First-principles data

crystal & symmetry & functional & result & measured \\
\hline
Zr2NiGa2 & C2/m & r2SCAN & μ_Ni 0.11 μB & - \\
FeMg$_{30}$NbO$_{32}$ & P4/mmm & r2SCAN+U & μ_Fe 3.45 μB; μ_Nb -1.43 μB & - \\
CuPtRuTi & Pmmm & r2SCAN & μ_Ti -0.10 μB; μ_Ru 0.45 μB; μ_Pt 0.07 μB; μ_Cu 0.08 μB & - \\
Cu$_{2}$MnPd & Pmmn & r2SCAN & μ_Mn 4.03 μB; μ_Pd 0.17 μB; μ_Cu 0.07 μB & - \\
Cl$_{6}$LiNpTl & P$\bar{3}$1c & r2SCAN+U & μ_Np 2.88 μB & - \\
At$_{6}$K$_{3}$Yb & C2 & r2SCAN+rVV10 & μ_Yb 0.60 μB & - \\
MnUO4 & Imma & r2SCAN+U & μ_Mn 4.12 μB; μ_U 0.19 μB & ordered moment 4.9 μB (for Mn, neutron diffraction) \\
H$_{4}$LaN$_{12}$P$_{6}$ & Aem2 & r2SCAN & μ_La 0.22 μB & - \\
CuH$_{2}$O$_{8}$S$_{2}$ & P2$_{1}$/c & r2SCAN & μ_Cu 0.74 μB & - \\
Ir$_{3}$NiRh$_{2}$ & C2/c & r2SCAN & μ_Ni 0.75 μB; μ_Rh 0.19 μB & - \\
Br$_{7}$Cs$_{4}$Np & C2/m & r2SCAN+rVV10 & μ_Np 3.74 μB & - \\
BMn$_{4}$Y & P6/mmm & r2SCAN & μ_B -0.26 μB & - \\
PaBr3 & P-1 & r2SCAN+rVV10 & μ_Pa 1.43 μB & - \\
Ba3RhPd & P21/m & r2SCAN & μ_Rh 0.31 μB & - \\
K4PaPu3S8 & R-3m & r2SCAN+rVV10 & μ_Pa 1.02 μB; μ_Pu 4.92 μB & - \\
YCo2Ga & R-3m & r2SCAN & μ_Y -0.05 μB; μ_Co 1.70 μB & - \\
O$_{7}$Rh$_{2}$Sc$_{2}$ & Fd$\bar{3}$m & r2SCAN & μ_Rh 0.55 μB & - \\
Na5CoF8 & Cmmm & r2SCAN+U & μ_Co 3.14 μB & - \\
O$_{6}$PuSr$_{2}$U & P2$_{1}$/c & r2SCAN+U & μ_U 0.98 μB; μ_Pu 4.30 μB & - \\
Ba2CuMnAl2F14 & C2/c & r2SCAN+U & μ_Cu -0.77 μB; μ_Mn 4.28 μB & - \\
Fe$_{5}$Th & P6/mmm & r2SCAN & μ_Th -0.40 μB & - \\
Br$_{6}$CuOsTl & P312 & r2SCAN+rVV10 & μ_Cu 0.30 μB; μ_Os 0.95 μB; μ_Br 0.06 μB & - \\
MgNiPd6 & P4/mmm & r2SCAN & μ_Ni 1.05 μB & - \\
NpMo2O6 & P42/mnm & r2SCAN+U & μ_Np 1.76 μB; μ_Mo 1.60 μB & - \\
Sc6SiBi2 & P-62m & r2SCAN & μ_Si -0.07 μB & - \\
FeHfMn & Imma & r2SCAN & μ_Hf -0.63 μB; μ_Mn 2.55 μB; μ_Fe 2.07 μB & - \\
CrSTe & R$\bar{3}$m & r2SCAN+rVV10 & μ_Cr 2.60 μB; μ_Te -0.16 μB; μ_S -0.14 μB & - \\
Cs2PuCl6 & P-3m1 & r2SCAN+rVV10 & μ_Pu 3.85 μB & - \\
FeNi & P6$_{3}$/mmc & r2SCAN & μ_Fe 2.90 μB; μ_Ni 0.81 μB & Fe0.5Ni0.5 (alloy, Fm-3m): ordered moment 2.54 μB (single crystal, for Fe, 300 K, disordered, neutron scattering); FeNi (alloy, Fm-3m): ordered moment 0.6 μB (for Ni, neutron diffuse scattering) \\
Ni$_{8}$PdSc$_{3}$ & R3m & r2SCAN & μ_Pd 0.04 μB & - \\
UPu2F8 & C2/m & r2SCAN+U & μ_U 2.47 μB; μ_Pu 4.77 μB & - \\
B$_{4}$Fe & Pnnm & r2SCAN & μ_Fe 0.13 μB & - \\